MnSn(BO3)2 in R-3; r2SCAN+U; volume 10.1 Å^3/atom [experimental value: volume = 10.15 Å³/atom (diffraction)]
strontium bismuth oxide (Sr2Bi2O5) in P2_1/m; r²SCAN; volume 19.0 Å^3/atom
rutile GeO2 in P42/mnm, -2% uniaxial strain along [001]; AM05; volume 9.4 Å^3/atom [experimental value: unstrained GeO2 (P42/mnm): volume = 9.21 Å³/atom (diffraction)]
strontium lead titanium oxide (Sr2PbTiO6) in P2_1/c; r²SCAN; volume 13.3 Å^3/atom
intermetallic TiAl2 in Cmmm; r²SCAN; volume 15.7 Å^3/atom [experimental value: volume = 16.09 Å³/atom (diffraction)]
A15 vanadium-gallium; PBEsol; volume 13.3 Å^3/atom
BeInAlTeSe3 in P1, at 6 gigapascals; PBEsol; volume 22.5 Å^3/atom
Ga2V4O13 in C2/m; r2SCAN+U; volume 11.6 Å^3/atom
FeGaAl in I4mm, at 6 GPa; WC; volume 12.3 Å^3/atom
MgMnCu4Zn2 in P4/mmm; PBEsol; volume 12.9 Å^3/atom
La2AgCd3 in P-6m2, at 1.5 GPa; WC; volume 24.2 Å^3/atom
intermetallic TaAgNi2 in I4/mmm; PBEsol; volume 13.5 Å^3/atom
ZnInAsSe in R3m; MACE-MPA-0 (machine-learned potential); volume 26.9 Å^3/atom
Ba2NiSeO6 in R-3m; r2SCAN+U; volume 13.3 Å^3/atom
intermetallic V7Ni6 in R-3m; r²SCAN; volume 12.1 Å^3/atom
intermetallic Nb5MnRh4 in P4/mmm; HSE06; volume 15.2 Å^3/atom